crystal & space group & theory & polycrystalline transverse sound velocity [km s⁻¹] & Debye temperature from elastic wave velocities [K] & expt. \\
\hline
Hf3ZrV4Ge4 & I4mm & PET-OMat-S (machine-learned potential) & 2.498 & 326.1 & - \\
MnAgIn$_{2}$Te$_{4}$ & I$\bar{4}$2m & DFT (PBEsol) & 1.331 & 139.5 & - \\
Hg$_{2}$GeSiAs$_{4}$ & P1 & PET-OMAD-S (machine-learned potential) & 1.724 & 197.5 & - \\
CaTl$_{2}$Cl$_{4}$ & C2/m & DFT (PBEsol) & 1.311 & 140.6 & - \\
CdAlInGeSbAs$_{3}$ & P1 & PET-OMat-S (machine-learned potential) & 2.294 & 250.8 & - \\
TiCo$_{5}$ & P$\bar{6}$2m & DFT (PBEsol) & 3.314 & 497.8 & - \\
Cd$_{3}$PCl$_{3}$ & Pm & DFT (PBEsol) & 1.378 & 147.7 & - \\
Sc$_{3}$HfAl$_{2}$Rh$_{6}$ & Immm & SevenNet-l3i5 (machine-learned potential) & 1.811 & 243.2 & - \\
TaNb$_{2}$N & C2/m & HSE06 hybrid DFT & 3.063 & 416.8 & - \\
Ag2Au3Sn & P1 & MACE-MPA-0 (machine-learned potential) & 1.094 & 138.5 & - \\
RuAl$_{2}$ & Cmcm & vdW-DF2 & 3.544 & 479.9 & RuAl2 (orthorhombic TiSi2 type, Fddd): Debye temperature 520 K (ceramic, from elastic constants, ultrasonic pulse echo) \\
Cu$_{2}$SiS$_{2}$Te & Imm2 & r2SCAN meta-GGA & 2.726 & 333.2 & - \\